Simulation summary

formula; symmetry; case; expt.; theory; remark; result
trigonal Zr4In2BN; #164; -; -; r2SCAN meta-GGA; -; mean imaginary dielectric constant ε₂ due to interband transitions at wavelengths of 800 to 2500 nm 29
monoclinic WMo2Te6; #12; +1.2% (001) biaxial strain; -; r2SCAN+rVV10; -; "strain energy 1.775 meV atom⁻¹; direction-averaged in-plane stress σ_ip (positive for tension) 0.863 GPa"
monoclinic GdLuSiO5; #14; -; -; a calculation of Ce³⁺'s light (PBEsol ΔSCF and a learned potential's force constants); -; width of each of the two Ce³⁺ emission bands at 300 K 303 meV
monoclinic Pb2CoPuO8; #10; -; -; r2SCAN meta-GGA; -; magnitude of m_s(Pu) with SOC 2.74 μB
tetragonal KInGe; #129; -; -; r2SCAN meta-GGA; -; "reflectance (λ = 450 nm) 40 %; reflectance (λ = 550 nm) 49 %; reflectance (λ = 633 nm) 53 %; reflectance (λ = 650 nm) 53 %"
Zr2TiAgC; P4/mmm; -; -; r2SCAN meta-GGA; -; density of electronic states at ε_F 0.53 per eV per atom
orthorhombic Sr2FeAlO5; #36; -; -; r2SCAN+U; -; "m_h* along a 2.2 m_e; m_h* along c 7.1 m_e; m*_h,b 14 m_e"
tetragonal Ho2Be2SiO7; #113; hole carriers; -; r2SCAN+SOC; The holes are so heavy that they may hop rather than move in bands, which the calculation assumes; "S at carrier concentration 1e+18 cm⁻³ and T = 300 K 779 μV K⁻¹; S at carrier concentration 1e+19 cm⁻³ and T = 300 K 581 μV K⁻¹; S at carrier concentration 1e+20 cm⁻³ and T = 300 K 384 μV K⁻¹; S at carrier concentration 1e+21 cm⁻³ and T = 300 K 195 μV K⁻¹"
monoclinic AlNb(PO4)2(SO4); #9; -; -; r2SCAN meta-GGA; -; formation energy from the elements -2.43 eV/atom
amorphous O0.6Al0.4; -; gallium substituting for aluminum, average over sites; -; HSE06 hybrid DFT; "this method missed its lab check; a learned potential made the glass; often inside a band"; "vertical trap level above the valence band edge for q = -1 → -2 6.15 eV; E_C − E_t, vertical transition -1 → -2 -0.76 eV"
tetragonal distrontium iridium tetroxide; #123; -1% (100) biaxial strain; unstrained Sr2IrO4 (I41/acd): ordered moment 0.3 μB (for Ir); DFT (PBEsol); -; "max. atomic spin moment m_s 1.321 μB; strain energy 10.77 meV atom⁻¹; direction-averaged in-plane stress σ_ip (positive for tension) -2.646 GPa"
orthorhombic YFeNi; #74; -; -; r2SCAN meta-GGA; -; "reflectance (λ = 450 nm) 51 %; reflectance (λ = 550 nm) 56 %; reflectance (λ = 633 nm) 59 %; reflectance (λ = 650 nm) 60 %"
Al2O3(01−12) (corundum type)/RuAl(110) interface; -; -; -; r2SCAN+rVV10 with HSE06 band edges; -; Schottky barrier to the conduction band 4.08 eV
hexagonal BaZn(CO3)F2; #176; zinc monovacancy, under the most favorable growth conditions for the defect; -; r2SCAN with HSE06 band edges; -; "ΔE_f(q = +2) with the Fermi energy at the VBM 2.80 eV; ΔE_f(q = -1) with the Fermi energy at the VBM 4.65 eV; ΔE_f(q = -2) with the Fermi energy at the VBM 7.08 eV"
orthorhombic SrPdH4; #71; [001], [100] shear strain component = +4.5%; -; PET-OMAD-S (machine-learned potential); -; lowest zone-centre optic mode frequency (negative when imaginary) 106.8 cm-1
orthorhombic Sr4CoTaO8; #65; T = 600 K; -; r2SCAN+U; -; "κ_L 3.3 W/(m K); lattice thermal conductivity κ_l in the absence of isotopic disorder 3.3 W/(m K); polycrystalline lattice thermal conductivity (100 nm grain size) 2.7 W/(m K); phononic thermal diffusivity 1.1 mm²/s; volumetric heat capacity at constant volume 2.90 MJ/(m³ K); heat-capacity-weighted anharmonic phonon linewidth as a percentage of frequency 4.2"
orthorhombic Sc3Pd4P4; #71; -; -; r2SCAN meta-GGA; -; formation energy from the elements -1.09 eV/atom
cubic SmRh3C; #221; (110)-oriented surface, outermost layer 2 Rh, subsurface SmRhC; -; r2SCAN meta-GGA; -; electron work function 3.99 eV
2H-barium nickelate; #194; +1.5% (10-10) biaxial strain; -; DFT (PBEsol); -; lowest zone-centre optic mode frequency (negative when imaginary) -43.69 cm-1
tetragonal Ag3BiTe4; #139; same cell size and shape as In3BiTe4; -; r2SCAN meta-GGA; -; lowest zone-centre optic mode frequency (negative when imaginary) -66.67 cm-1
Ia-3 In2O3(110)/Pca21 ZrO2(110) heterojunction; -; -; -; r2SCAN+rVV10 with HSE06 band edges; -; "valence-band offset (In2O3 minus ZrO2) -0.34 eV; conduction-band offset (In2O3 minus ZrO2) -3.23 eV"
triclinic Gd6FeCl10; #2; -; -; r2SCAN+rVV10; -; "electron effective mass along a direction 13° from [10−1] 24 m_e; m_e* at 20° from b 47 m_e"
hexagonal Ti4AgC3; #194; -; -; r2SCAN meta-GGA; -; bulk modulus B 167 GPa
ThSe2; Pnma; -; density 8.5 g/cm³ (orthorhombic, 298 K); r2SCAN+rVV10; -; "hull distance 0.0 meV atom⁻¹; E_coh 5.96 eV/atom; crystal density 8.48 g/cm³; DFT+SOC formation energy -2.032 eV/atom"